Computed values

Crystal & Space group & System & Method & Remark & Result & experiment \\
\hline
Sc3Cu4Si4 & Immm & - & DFT-r2SCAN & - & volume-normalised absorption cross-section of a small spherical particle in water over 400–700 nm 18 μm²/μm³; volume-normalised absorption cross-section of a small spherical particle in water over 700–1350 nm 6.6 μm²/μm³ & - \\
BiAlTeO$_{6}$ & P$\bar{3}$1c & - & DFT-r2SCAN & - & heat of formation -1.83 eV/atom & - \\
(100)-oriented monoclinic CuF$_{2}$ surface & P2$_{1}$/c & F-terminated, with Cu beneath, from the bulk band edges & DFT-r2SCAN & - & VBM depth below vacuum 7.20 eV & - \\
ordered Mg$_{0.75}$Zn$_{0.25}$Au & P4/mmm & - & DFT-r2SCAN & - & average Mg Bader charge 1.62 e; average Au Bader charge -1.36 e; average Zn Bader charge 0.56 e & - \\
Ti2Ni3 & Cmcm & +1% uniaxial strain along [100] & SG4 & - & density of states within about 0.2 eV of the Fermi energy 0.750 states/eV per atom; strain energy 0.735 meV per atom; axial stress under uniaxial loading (tensile positive) 2.145 GPa & - \\
cubic CdS(111)A with a monoclinic XeF$_{3}$(10$\bar{1}$) overlayer & - & - & r²SCAN+rVV10 & - & work of separation per unit area 1.11 J m⁻²; minimum distance across the interface d$_{min}$ 1.61 Å; interfacial dipole shift 1.63 eV & - \\
Pr$_{2}$O$_{2}$Se & P$\bar{3}$m1 & - & DFT-r2SCAN & - & ion-clamped dielectric constant 5.20; ionic dielectric constant 8.55; refractive index 2.28; optical birefringence 0.015; normal-incidence reflectance below the band gap 0.152; electronic contribution to the polarizability 14.0 Å³ per formula unit & - \\
Heusler TiCo$_{2}$Si & - & - & DFT (LDA) & without LO-TO splitting & highest phonon wavenumber at q = 0 (without LO–TO splitting) 334 1/cm & - \\
Na$_{2}$BiAtO$_{6}$ & P2$_{1}$/c & - & DFT-r2SCAN & - & hole mass along the b-axis 0.70 m0; effective mass of holes in the a direction 1.0 m0; hole effective mass perpendicular to the ab plane 6.3 m0 & - \\
Mg$_{2}$Ni$_{3}$Ga & R$\bar{3}$m & - & DFT-r2SCAN & - & electric field gradient (EFG) V$_{zz}$ at magnesium nuclei -0.47 ×10²¹ V/m²; asymmetry parameter η of the Mg EFG tensor 0.00; modulus of the magnesium nuclear quadrupole coupling e²Qq/h 2.25 MHz; highest-frequency Mg NQR line 0.675 MHz; electric field gradient (EFG) V$_{zz}$ at nickel nuclei -4.75 ×10²¹ V/m²; asymmetry parameter η of the Ni EFG tensor 0.39 & - \\
CH$_{5}$NTeZn & Pbca & - & r²SCAN+rVV10 & - & single-layer thickness (outermost atoms, center to center) 9.02 Å; bulk interlayer spacing 8.79 Å; minimum interlayer atom–atom distance 2.27 Å & - \\
YRu$_{2}$GeP & I4mm & - & AM05 & - & density of states within about 0.2 eV of the Fermi energy 0.348 states/eV per atom & - \\
Ba$_{3}$GaPu$_{2}$O$_{9}$ & P3 & - & r²SCAN+U & - & saturation magnetization 0.36 T & - \\
Rb4Mg3H10 & Cmce & interstitial Mg, in equilibrium with the phases into which the crystal would decompose & r²SCAN with HSE06 band edges & further charges may be stable & ΔE$_{f}$(q = +2) with the Fermi energy at the VBM -2.99 eV; ΔE$_{f}$(q = +1) with the Fermi energy at the VBM 0.01 eV; ΔE$_{f}$(q = 0) with the Fermi energy at the VBM 3.05 eV & - \\
Ca$_{2}$SiO$_{4}$ & P$\bar{4}$2m & - & DFT-r2SCAN & - & bulk modulus B$_{0}$ 69 GPa & Ca2SiO4 (P21/c): bulk modulus = 103 GPa (powder) \\
BaSr$_{2}$Pt & Cc & - & DFT-r2SCAN & - & 11 component of the elastic stiffness tensor in Voigt notation 29.9 GPa; 12 component of the elastic stiffness tensor in Voigt notation 8.9 GPa; 13 component of the elastic stiffness tensor in Voigt notation 11.9 GPa; 22 component of the elastic stiffness tensor in Voigt notation 28.5 GPa; 23 component of the elastic stiffness tensor in Voigt notation 12.5 GPa; 33 component of the elastic stiffness tensor in Voigt notation 39.8 GPa & - \\